K5PaF9 [Cmc21] was studied in DFT (r2SCAN), where its electrons per atom (filled shells, K 3p) equals 6.0, its band centre from the valence band top (filled shells, K 3p) equals -14.76 eV, its electrons per atom (filled shells, Pa 6d) equals 1.1, its band centre from the valence band top (filled shells, Pa 6d) equals -7.23 eV, its electrons per atom (filled shells, Pa 5f) equals 1.6 and its band centre from the valence band top (filled shells, Pa 5f) equals -2.53 eV.
Within SCAN+rVV10, CrB-type VB (-0.75% uniaxial strain parallel to [100]) is found to have a volume of 8.9 Å³/atom. When unstrained VB (Cmcm) is measured, the volume is 9.43 Å³/atom (diffraction).
TiNb3Ir4 [P4/mmm] was studied in DFT (r2SCAN) (remark: metallic, and in good metals electrons carry most of the heat), where its electronic thermal conductivity by Wiedemann Franz at 300 K (PBEsol + spin-orbit coupling) equals 23 W/(m K), its bulk over shear modulus equals 2.52, its longitudinal sound speed equals 5.30 km/s, its transverse sound speed equals 2.70 km/s, its mean sound speed equals 3.03 km/s, its Debye temperature equals 361 K and its minimum lattice thermal conductivity equals 0.95 W/(m K).
Within hybrid DFT (HSE06), Ir incorporated on the In site in In$_{0.1429}$Ga$_{0.1429}$Zn$_{0.1429}$O$_{0.5714}$ glass (arithmetic mean over sites) (remark: this method failed its lab check; a learned potential made the glass; often metastable) is found to have a transition level above valence band (0/-1) of 3.40 eV, a transition level below conduction band (0/-1) of -0.73 eV, a transition level above valence band (-1/-2) of 3.46 eV, a transition level below conduction band (-1/-2) of -0.79 eV, a transition level above valence band (0/-2) of 3.43 eV and a transition level below conduction band (0/-2) of -0.76 eV.
Within PBEsol+DMFT, a thin film exposing the (100) face of Nb3W4Mo4 (approximately 14 Å thick, indexed in the unit cell of the ordered structure) is found to have a largest lasting moment of a d shell in the paramagnet of 0.086 μB, a largest instantaneous moment of a d shell of 1.748 μB and a mass enhancement of the quasiparticles of 1.049.
AgCrHfS4 [Imma] was studied in DFT (r2SCAN), where its mean electron mass equals 0.59 m_e.
Cu3AsS2Se2 [Fmm2] was studied in DFT (PBEsol), where its density of states within about 0.2 eV of the Fermi level equals 0.272 states/eV per atom.
Within hybrid DFT (HSE06), NaAuSe [F-43m] is found to have a volume of 22.4 Å³/atom.